Simulation summary

Within r2SCAN, theta-aluminium oxide is found to have an average linear CTE at 200 K of 2.9 ppm/°C, an average linear CTE at 300 K of 4.5 ppm/°C, an average linear CTE at 400 K of 5.5 ppm/°C, an average linear CTE at 500 K of 6.1 ppm/°C, an average linear CTE at 700 K of 6.7 ppm/°C and an average linear CTE at 1000 K of 7.1 ppm/°C. Experiment gives Al2O3 (phase not stated) a linear thermal expansion coefficient of 8.3 10⁻⁶/K (filament).
Within r2SCAN+U, barium manganese niobate (P$\bar{3}$m1) is found to have an average linear CTE at 1000 K of 11.2 ppm/°C and an average linear CTE at 1300 K of 11.3 ppm/°C.
Within r2SCAN, hcp ruthenium metal (P6$_{3}$/mmc) is found to have an average linear CTE at 100 K of 3.4 ppm/°C, an average linear CTE at 200 K of 5.6 ppm/°C, an average linear CTE at 300 K of 6.2 ppm/°C, an average linear CTE at 400 K of 6.4 ppm/°C, an average linear CTE at 500 K of 6.6 ppm/°C and an average linear CTE at 700 K of 6.7 ppm/°C. As measured, it has a linear thermal expansion coefficient of 6.4 10⁻⁶/K (polycrystal, 298 K, CRC Handbook value).
Within r2SCAN+rVV10, Bi$_{6}$WO$_{12}$ (R$\bar{3}$) is found to have an average linear CTE at 1000 K of 8.9 ppm/°C.
Within r2SCAN, Nb$_{3}$Si$_{2}$ (P4/mbm) is found to have an average linear CTE at 100 K of 3.3 ppm/°C, an average linear CTE at 200 K of 5.7 ppm/°C, an average linear CTE at 300 K of 6.5 ppm/°C, an average linear CTE at 400 K of 6.9 ppm/°C, an average linear CTE at 500 K of 7.1 ppm/°C and an average linear CTE at 700 K of 7.3 ppm/°C.
Within r2SCAN, Bi$_{12}$NbO$_{20}$ (I23) is found to have an average linear CTE at 1000 K of 15.7 ppm/°C.
Within r2SCAN, Ti3Co20B6 (Fm-3m) is found to have an average linear CTE at 100 K of 4.1 ppm/°C, an average linear CTE at 200 K of 7.7 ppm/°C, an average linear CTE at 300 K of 9.2 ppm/°C, an average linear CTE at 400 K of 9.9 ppm/°C, an average linear CTE at 500 K of 10.2 ppm/°C and an average linear CTE at 700 K of 10.5 ppm/°C.